Experimental results

composition	unit cell volume (lab-measured)
AlB2 (hexagonal, P6/mmm, 3 atoms per cell)	25.39 Å³, or 8.46 Å³ per atom
KIO4 (scheelite, I41/a, Z = 4, 303 K, X-ray powder diffraction)	414.1 Å³, or 17.25 Å³ per atom
Cu2ZnSiTe4 (tetragonal, I-42m, Z = 2)	421.3 Å³, or 26.33 Å³ per atom
ZnHgAsHO5 (Pnma, Z = 4, 295 K, diffraction)	416 Å³, or 11.56 Å³ per atom
CoN (zinc blende, F-43m, Z = 4)	78.4 Å³, or 9.80 Å³ per atom
KRhF6 (R-3, hexagonal axes, 24 atoms per cell, single crystal, 158 K, single-crystal XRD)	345.4 Å³, or 14.39 Å³ per atom
Se (P3221, 3 atoms per cell, diffraction)	81.3 Å³, or 27.10 Å³ per atom
ZnCr2O4 (cubic spinel, Fd-3m, 56 atoms per cell, powder, 300 K, X-ray diffraction)	575.3 Å³, or 10.27 Å³ per atom
EuCoGe3 (BaNiSn3 type, I4mm, 10 atoms per cell)	187.9 Å³, or 18.79 Å³ per atom
Li2AlB5O10 (P21/c, 72 atoms per cell, 295 K, diffraction)	740.8 Å³, or 10.29 Å³ per atom
Y2O3 (Ia-3, 80 atoms per cell, diffraction)	1191 Å³, or 14.89 Å³ per atom
NbRu (Pm-3m, Z = 1, diffraction)	32.28 Å³, or 16.14 Å³ per atom